DFT results

HfTaZr (I4mm, No. 107); r²SCAN (remark: doubtful); total energy with respect to the P3m1 structure 53.07 meV per atom
In7P2Sb5 (Cm, No. 8), neutral indium on the antimony site (site 4 of 5), 42 atoms/cell; MS1 (remark: doubtful); net μ_spin per cell 0.306 μ_B; largest atomic spin magnetic moment 0.033 μ_B
Al5C3N (P6_3/mmc, No. 194), interstitial nitrogen; r²SCAN with HSE06 band edges; unpaired electron count at charge +2 1; unpaired electron count at charge +1 0.00; unpaired electron count at charge 0 1; unpaired electron count at charge -1 0.00
Ba2LaAlS5 (Cmc2_1, No. 36); r²SCAN+rVV10 shifted to the HSE06 gap; lowest photon energy with direct absorption coefficient α_dir ≥ 1 μm⁻¹ 3.30 eV; calculated excess of the optical onset over the energy gap 0.33 eV; lowest photon energy with direct absorption coefficient α_dir ≥ 10 μm⁻¹ 4.35 eV; α_dir(589 nm) 0.00 per μm; η_max of an ideal 0.5 μm thick solar cell (direct transitions only) 2.1 %
Cd2NiO4 (P4122); r²SCAN+U; shear elastic modulus 39 GPa; modulus of elasticity 106 GPa
monoclinic HfO2 (P2_1/c, No. 14), aluminum at the hafnium position complexed with titanium at the hafnium position; PBE0 (remark: the host may rearrange around Al_Hf–Ti_Hf(+1); the host may rearrange around Al_Hf(+1)); binding energy of the complex ((Al_Hf-Ti_Hf)^{•} from Al_Hf^{•} + Ti_Hf^{×}, isolated defects minus complex) 0.24 eV
SrHg4Ge3 (P4/mmm, No. 123); HSE06; bulk modulus B0 49 GPa
CuCoAlO4 (P4_122, No. 91), at 600 kelvin; r²SCAN+U; frequency at which the normalised accumulated lattice thermal conductivity for 100 nm crystallites reaches 50% 103 cm-1; frequency at which the normalised accumulated lattice thermal conductivity for 100 nm crystallites reaches 90% 225 cm-1
K2NiMo2O8 (Cmce, No. 64); r²SCAN+U; ratio of bulk modulus to shear modulus 2.13; speed of sound (longitudinal) 4.46 km/s; transverse speed of sound 2.40 km/s; mean acoustic wave velocity 2.68 km/s; Debye temperature TD 311 K; minimum phonon thermal conductivity 0.78 W m-1 K-1
cubic AlSb, shear strain of +0.75% between the [110] and [001] directions; HSE06 (remark: without LO-TO splitting); highest optical phonon frequency at Γ 320 cm-1 [experiment: unstrained AlSb (F-43m): highest zone-centre phonon 319 cm⁻¹ (infrared reststrahlen reflectivity)]
MAX-phase Ti2AlN; optB86b-vdW; bulk modulus B0 161 GPa [experiment: bulk modulus 169 GPa (MAX phase)]
crystalline V3Pb on amorphous Al2O3 with 2 O/nm² between them; r²SCAN with HSE06 band edges (remark: a learned potential made the glass; doubtful); hole barrier height 4.332 eV